[r²SCAN+U] Fe4Cr2O9 (Cc): largest site-resolved magnetic moment = 3.89 Bohr magnetons, saturation magnetization = 0.00 T, E(lowest non-FM order) − E(FM) = -178 meV per magnetic atom
[VASP (PBEsol with hybrid band edges)] CuI, doped with 10^20.7 cm⁻³ Li, grown at 150 °C with anion share 0.85: log₁₀ of the free-hole density nh in cm⁻³ = 18.61, thermal ionisation energy of the acceptor = 0.150 eV, log10 of the compensating charge density in cm⁻³ = 15.49, log10 of the solid solubility limit in atoms/cm³ = 21.03, chemical potential excess over saturation = -0.0280 eV
[r²SCAN] Ag₃K₄O₄ (No. 12): formation energy = -0.80 eV atom⁻¹
[PBE+D3(BJ)] As₂Pd (No. 139), nanosheet, 1 layer thick (remark: doubtful): cleavage energy Ecl = 0.95 J/m^2
[r²SCAN] F₆GaLiPd (No. 163): formation energy = -2.48 eV atom⁻¹
[HSE06@PBE] BeS₂Zn (No. 156): calculated Eg = 4.22 eV
[PBEsol] Ta (Im-3m), at 16 GPa: incompressibility = 265 GPa; vs lab value: Ta (Im-3m) at ambient pressure: bulk modulus 196.3 GPa
[self-consistent phonons (a learned potential corrected by r²SCAN+rVV10, on DFT's structure as the potential relaxed it when warm)] CsRbI2 (R-3m), temperature: 300: dynamical stabilization temperature (SCPH, r2SCAN-corrected potential) = 0.0 K
[PBEsol] TaRu2Al (P4/mmm): lowest Γ-point phonon frequency excluding acoustic modes (imaginary reported as negative) = 138.3 cm^-1, e-ph resistivity at 300 K (I ∥ ab) = 8.152 micro-ohm cm, phonon contribution to the c-axis resistivity at 300 K = 25.58 micro-ohm cm, e-ph coupling constant = 0.189, 300 K electron mean free path = 34.20 nm
[PBEsol] HfO₄Sn (No. 65): average volume per atom = 12.4 Å³ per atom
[r²SCAN+rVV10] MnNi₃P (No. 129): average volume per atom = 11.4 Å³ per atom
[r²SCAN] La₂Pt₇ (No. 166), spin-unpolarized: crystal density = 15.85 g/cm^3, atomisation energy per atom = 6.25 eV atom⁻¹, density of states at the Fermi level = 0.85 per eV per atom
[r²SCAN] B₂Be₂Ti (No. 164): r2SCAN electron-phonon resistivity at 300 K in the lowest-resistivity direction = 9.94 micro-ohm cm, ratio of the largest to the smallest principal resistivity calculated with r2SCAN = 1.11, phonon-limited resistivity at 77 K from the Ziman formula (r2SCAN) = 0.39 micro-ohm cm, phonon-limited temperature coefficient of resistivity α (r2SCAN, 300 K) = 0.52 % per K, Drude momentum relaxation time at T = 300 K calculated with r²SCAN = 9.7 fs, r2SCAN plasma frequency = 7.02 eV
[r²SCAN] GaN₃Sc₂ (No. 139), using the Sc₂AlN₃ cell parameters: mean nearest-neighbour distance = 2.122 Å, average nearest-neighbor distance at the 6-coordinate Ga site = 2.178 Å
[r²SCAN] B2 RuAl (Pm-3m), +2.4% biaxial strain in the (001) plane: lowest Γ-point phonon frequency excluding acoustic modes (imaginary reported as negative) = 300.7 cm^-1, e-ph resistivity at 300 K (I ∥ ab) = 7.723 micro-ohm cm, phonon contribution to the c-axis resistivity at 300 K = 7.324 micro-ohm cm, e-ph coupling constant = 0.407, 300 K electron mean free path = 8.184 nm; vs lab value: unstrained RuAl (Pm-3m): resistivity 14.3 μΩ cm (polycrystal, 300 K, van der Pauw)
[PBE] Cu7PbSn (P4/nmm): magnetization M = 0.00 μB/atom
[GFN1-xTB (tight binding)] CaF2-type CoSi₂, uniaxially strained by +1.5% along [001]: strain energy = 0.896 meV atom⁻¹, axial stress under uniaxial loading (tensile positive) = 1.325 GPa
[r²SCAN+rVV10] AsI₃ (No. 62): lattice energy = 88.7 kJ mol⁻¹
[r²SCAN] Cd₃La₂O₁₂Sn₃ (No. 1): energy separation between the highest and second-highest valence bands at the VBM k-point = 0.42 eV, smallest vertical gap to the next band up among states near the conduction band edge = 2.73 eV, minimum splitting between the top two valence bands near the VBM = 0.28 eV, magnitude of the exchange splitting of the conduction band edge = 0.00 eV, absolute VBM offset between spin channels = 0.00 eV
[r²SCAN] LiNi2Be (Fm-3m): formation energy = -0.14 eV atom⁻¹
[r²SCAN+rVV10] rhombohedral perovskite KNbO₃, at p = 6 GPa: average volume per atom = 12.4 Å³ per atom; vs lab value: KNbO3 (P4mm) at ambient pressure: volume 12.98 Å³/atom (diffraction)
[PBEsol] ScGaAl2N4 (P4mm), +2% uniaxial strain along [001]: average Poisson strain = -0.538 %
[PBEsol+DMFT at 600 K with a fixed double counting] MnPt₂Zn (No. 123), double counting: fixed, kelvin: 600: proportion of states on the magnetic ions at the poorer edge of the DMFT band gap, defined as 0 if the gap is absent or set by a broad band = 0.0 %
[r²SCAN] Au₂SrZn₂ (No. 139): crystal density = 9.55 g/cm^3, atomisation energy per atom = 2.81 eV atom⁻¹, density of states at the Fermi level = 0.403 per eV per atom